Measured properties

[experimental] CoCO3 (R-3c, hexagonal axes, Z = 6, diffraction): unit cell volume = 281.6 Å³